Compound; Symmetry; Theory; Result; expt.
tetragonal Cr5B3; #140; PBEsol; spin moment at the Cr site 0.00 μ_B; -
A15 GaCr3; #223; r²SCAN; spin moment at the Cr site 2.97 μ_B; -
MgCr2O4; Cmcm; B3LYP; spin moment at the Cr site 2.40 μ_B; MgCr2O4 (I41/amd): ordered moment = 1.94 μB (for Cr, neutron diffraction)
AlCr2C MAX phase; -; PBE+D3; "spin moment at the Cr site 0.46 μ_B; spin moment at the C site 0.02 μ_B"; -
mcconnellite (CrCuO2); -; MS2; spin moment at the Cr site 2.35 μ_B; ordered moment = 2.8 μB (for Cr, give or take 0.2, the largest moment of an elliptical helix, at 5 K, by neutron diffraction, on a single crystal)